Simulation summary

PET-MAD, harmonic, on a structure that the potential relaxed and DFT didn't predicts that VCuSi$_2$ (No. 129) has a lowest optical phonon at Γ (negative if imaginary) by a learned potential of 142 cm⁻¹, a highest phonon at Γ without the LO shift by a learned potential of 437 cm⁻¹, a lowest phonon among the waves that double the cell (negative if imaginary) by a learned potential of 78 cm⁻¹, a most imaginary phonon (negative, or 0 if there is none) by a learned potential of 0 cm⁻¹, a top of the phonon spectrum by a learned potential of 473 cm⁻¹ and a mean phonon frequency by a learned potential of 261 cm⁻¹.
PET-MAD, harmonic, on a structure that the potential relaxed and DFT didn't gives Y$_2$Te$_2$S (No. 63) a lowest optical phonon at Γ (negative if imaginary) by a learned potential of 47 cm⁻¹, a highest phonon at Γ without the LO shift by a learned potential of 284 cm⁻¹, a lowest phonon among the waves that double the cell (negative if imaginary) by a learned potential of 30 cm⁻¹, a most imaginary phonon (negative, or 0 if there is none) by a learned potential of 0 cm⁻¹, a top of the phonon spectrum by a learned potential of 292 cm⁻¹ and a mean phonon frequency by a learned potential of 135 cm⁻¹.
PET-MAD, harmonic, on a structure that the potential relaxed and DFT didn't predicts that nickel monosilicide (No. 194) has a lowest optical phonon at Γ (negative if imaginary) by a learned potential of 186 cm⁻¹, a highest phonon at Γ without the LO shift by a learned potential of 356 cm⁻¹, a lowest phonon among the waves that double the cell (negative if imaginary) by a learned potential of -116 cm⁻¹, a most imaginary phonon (negative, or 0 if there is none) by a learned potential of -116 cm⁻¹ and a top of the phonon spectrum by a learned potential of 394 cm⁻¹. In the lab, NiSi (Pnma) shows a highest zone-centre phonon of 398 cm⁻¹ (film, Raman scattering at room temperature).
PET-MAD, harmonic, on a structure that the potential relaxed and DFT didn't gives Bi$_2$SnTe$_5$ (No. 164) a lowest optical phonon at Γ (negative if imaginary) by a learned potential of 9 cm⁻¹, a highest phonon at Γ without the LO shift by a learned potential of 180 cm⁻¹, a lowest phonon among the waves that double the cell (negative if imaginary) by a learned potential of 5 cm⁻¹, a most imaginary phonon (negative, or 0 if there is none) by a learned potential of 0 cm⁻¹, a top of the phonon spectrum by a learned potential of 180 cm⁻¹ and a mean phonon frequency by a learned potential of 80 cm⁻¹.
PET-MAD, harmonic, on a structure that the potential relaxed and DFT didn't predicts that LaTiVO$_6$ (No. 2) has a lowest optical phonon at Γ (negative if imaginary) by a learned potential of 24 cm⁻¹, a highest phonon at Γ without the LO shift by a learned potential of 881 cm⁻¹, a lowest phonon among the waves that double the cell (negative if imaginary) by a learned potential of -16 cm⁻¹, a most imaginary phonon (negative, or 0 if there is none) by a learned potential of -16 cm⁻¹ and a top of the phonon spectrum by a learned potential of 973 cm⁻¹.